TaAu8 in I4/mmm
functional: r2SCAN
volume: 18 Å³/atom

orthorhombic Cs2P2SO5 in Imm2, #44, (001) plane strained biaxially by -2%
functional: LDA
volume: 21 Å³/atom

Sc5CS4 in C2/m
functional: r2SCAN
volume: 17 Å³/atom

CsCl-type LuPd
functional: HSE06
volume: 20 Å³/atom
experimental value: volume 19.91 Å³/atom (diffraction)